Crystal	Space group	Case	Functional	Remark	Result	measured
Cs(110) on Bi2O2Se(103)	-	-	r²SCAN+rVV10	this method failed a lab check: work of separation	work of separation 0.74 J/m²	-
Ca4AsSeSCl	I-4m2, no. 119	-	DFT-PBEsol	doubtful	static εr 13.2	-
AgPdSrBa	F-43m, no. 216	-	DFT-r2SCAN	-	imaginary part of the interband dielectric function at 3 eV 8.9; imaginary part of the interband dielectric function at 5 eV 3.0	-
MoAlSr4O8	Cmmm, no. 65	neutral missing O atom (V_O), 4i, frac. coords. 0 0.15 0, μ_O at the O-rich limit	r²SCAN+U	-	total magnetic moment change ΔM 2 Bohr magnetons	-
Al3IrY4	Pmm2, no. 25	-	DFT-r2SCAN	-	atomic volume 24.0 Å^3/atom	-
InMn2Sc6	Immm, no. 71	-	DFT-r2SCAN	-	density of states at the Fermi energy 0.87 per eV per atom	-
Co3RuZr2	R-3m, no. 166	-	DFT-r2SCAN	doubtful: the cells may be in different spin or electronic states, so their differences needn't come from the stated change	lowest optical-branch frequency at the BZ center (negative for an imaginary mode) 80.73 cm⁻¹	-
rhombohedral Mo4GaS8	-	-	DFT-r2SCAN	-	formation enthalpy -0.93 eV atom⁻¹	-
AlZnCu2Sr	Imm2, no. 44	-	DFT-r2SCAN	-	shortest Cu–Al bond length 2.46 angstrom; shortest Cu–Zn bond length 2.51 angstrom; shortest Sr–Cu bond length 3.23 angstrom	-
BaMnGa3	P4/mmm	Zn substituting for Ga, 1 in 18	DFT-r2SCAN	-	computed HOMO-LUMO gap 0.000 eV	-
C7H12ClNO3S	P-1, no. 2	-	DFT-HSE06	-	computed smallest direct band-gap energy Eg,dir 4.28 eV; computed electronic band gap Eg with SOC included 4.21 eV	-
ZnGeN2	I-42d	-	DFT-r2SCAN	-	phonon cutoff frequency 819 cm⁻¹; highest zone-center longitudinal optical phonon frequency 819 cm⁻¹; ⟨ωph⟩ 416 cm⁻¹; Debye temperature θD from the average phonon frequency 799 K; largest phonon band gap 102 cm⁻¹; ZPVE 77.4 meV per atom	-
MgBi4O8	P-1	-	r²SCAN+D3(BJ)	-	formation enthalpy -1.48 eV atom⁻¹	-
AuIrTa	Imm2, no. 44	-	DFT-r2SCAN	-	shortest Ta–Ir bond length 2.74 angstrom; shortest Ir–Au bond length 2.80 angstrom	-
tetragonal sodium tetrahydroborate	P4_2/nmc, no. 137	-	DFT-r2SCAN	-	Na root mean square displacement (1D RMSD) at 0 K 0.081 angstrom; B root mean square displacement (1D RMSD) at 0 K 0.083 angstrom; H root mean square displacement (1D RMSD) at 0 K 0.162 angstrom	-
Ga2BAlN3Sb	Pm, no. 6	cell parameters taken from Ga2BAlN3As	DFT-r2SCAN	-	lowest optical-branch frequency at the BZ center (negative for an imaginary mode) -82.26 cm⁻¹	-
Ni9FeY2	Cmmm, no. 65	-	DFT-r2SCAN	-	worst-axis resistivity scaling figure of merit ρ0 × λ 13.2 ×10⁻¹⁶ Ω m²; charge-current spin polarization Pj 33 %	-
CoFeHf2	Fm-3m, no. 225	-	DFT-r2SCAN	metallic, and in good metals electrons carry most of the heat	B/G 1.90; compressional wave velocity 4.63 km s⁻¹; transverse wave speed cT 2.57 km s⁻¹; mean acoustic wave velocity 2.86 km s⁻¹; ΘD 341 K; minimum lattice thermal conductivity 0.87 W m⁻¹ K⁻¹	-
Bi6Ti3MoO18	P1	-	r²SCAN shifted to the HSE06 gap	-	direct-transition absorption onset at α = 1 × 10⁴ cm⁻¹ 3.38 eV; computed optical absorption onset relative to Eg 0.16 eV; direct-transition absorption onset at α = 10 × 10⁴ cm⁻¹ 3.95 eV; direct optical absorption coefficient α at λ = 589 nm 0.00 per μm; ideal solar cell efficiency η (thickness L = 0.5 μm, direct absorption) 1.6 %	-
CsF5	P6_3/mmc, no. 194	-	DFT-r2SCAN	-	energy above the ground-state hull 59 meV per atom; E_coh 1.86 eV atom⁻¹; theoretical density 3.21 g cm⁻³	-
4H-carborundum	-	vacancy-vacancy pair (V_C–V_Si)	DFT-HSE06	-	net spin magnetic moment ms at defect charge -1 1 Bohr magnetons; net spin magnetic moment ms at defect charge -2 0 Bohr magnetons; net spin magnetic moment ms at defect charge -3 1 Bohr magnetons	-
beryllium diphosphide	C2/c, no. 15	p-type transport	HSE06 with spin–orbit coupling	-	thermopower S with 1e+18 carriers/cm³ at 300 K 481 uV/K; thermopower S with 1e+19 carriers/cm³ at 300 K 289 uV/K; thermopower S with 1e+20 carriers/cm³ at 300 K 124 uV/K; thermopower S with 1e+21 carriers/cm³ at 300 K 44 uV/K	-
PdAgSbS3	P2_12_12_1, no. 19	-	DFT-r2SCAN	-	EFG tensor eigenvalue Vzz for Ag -4.56 ×10²¹ V/m²; asymmetry parameter of the electric field gradient at Ag 0.88; EFG tensor eigenvalue Vzz for Sb -28.0 ×10²¹ V/m²; asymmetry parameter of the electric field gradient at Sb 0.45; magnitude of CQ(Sb) 368 MHz; position of the highest-frequency peak in the antimony NQR spectrum 107 MHz	-
Ca2GaVO6	P21/c	-	DFT-r2SCAN	-	linear pressure coefficient of Eg 12.6 meV/GPa; computed derivative of the band gap with respect to ln V -2.40 eV; computed dE_g^dir/d ln V -2.56 eV; hydrostatic bulk modulus 190 GPa	-
WSc2O6	P4_2/mnm, no. 136	C atom occupying an O lattice site (C_O), Wyckoff position 8j (0.31, 0.31, 0.35)	DFT-HSE06	further charges may be stable	(4+/3+) thermodynamic transition level above the valence band edge 2.52 eV; (4+/3+) thermodynamic transition level below the conduction band edge 1.41 eV; (3+/2+) thermodynamic transition level above the valence band edge 2.61 eV; (3+/2+) thermodynamic transition level below the conduction band edge 1.32 eV; (2+/2-) thermodynamic transition level above the valence band edge 2.76 eV; (2+/2-) thermodynamic transition level below the conduction band edge 1.17 eV	-
SnCdAg	I4mm, no. 107	-	PET-MAD-S 1.6 (machine-learned potential)	without LO-TO splitting	ω_max(Γ) 116 cm⁻¹	-
β-Al0.25In0.25Ga1.5O3/β-Al1.25Ga0.75O3 heterostructure, (001) orientation, at the in-plane lattice constant of β-Al0.25Ga1.75O3	-	-	a dielectric-dependent hybrid with spin–orbit coupling	this method failed a lab check: barrier for holes	VBO (β-Al0.25In0.25Ga1.5O3 relative to β-Al1.25Ga0.75O3) 0.234 eV	-
copper(II) molybdate	P2/c, no. 13	-	r²SCAN+U	-	shortest Mo–O bond length 1.79 angstrom; shortest Cu–O bond length 1.92 angstrom	-
NpSi	Pnma, no. 62	-	DFT-r2SCAN	-	reflectance at 450 nm 44 %; reflectance at 550 nm 45 %; reflectance at 633 nm 45 %; reflectance at 650 nm 46 %	-
forsterite (dimagnesium silicate)	Pnma, no. 62	-	vdW-DF-cx	-	aggregate shear modulus 77.6 GPa; isotropic Young's modulus 192 GPa; orientation-averaged Poisson's ratio 0.236; elastic stiffness c11 188 GPa; elastic stiffness c12 67.0 GPa; elastic stiffness c13 63.1 GPa	shear modulus 82 GPa (forsterite, 298 K, polycrystalline average), Young's modulus 198 GPa (296 K, from the bulk modulus and Poisson's ratio measured by Chung), Poisson's ratio 0.239 (orthorhombic, polycrystal, 293 K)
Nb2Ru5ZnB2	P4/mbm	-	DFT-r2SCAN	-	orbital-resolved DOS at EF for Nb 4d (eV⁻¹ per Nb atom) 0.52; orbital-resolved DOS at EF for Ru 4d (eV⁻¹ per Ru atom) 0.64; orbital-resolved DOS at EF for Zn 3d (eV⁻¹ per Zn atom) 0.049; orbital-resolved DOS at EF for B 2p (eV⁻¹ per B atom) 0.083	-
CsErS2	P63/mmc	-	r²SCAN+rVV10	-	incompressibility 49 GPa	-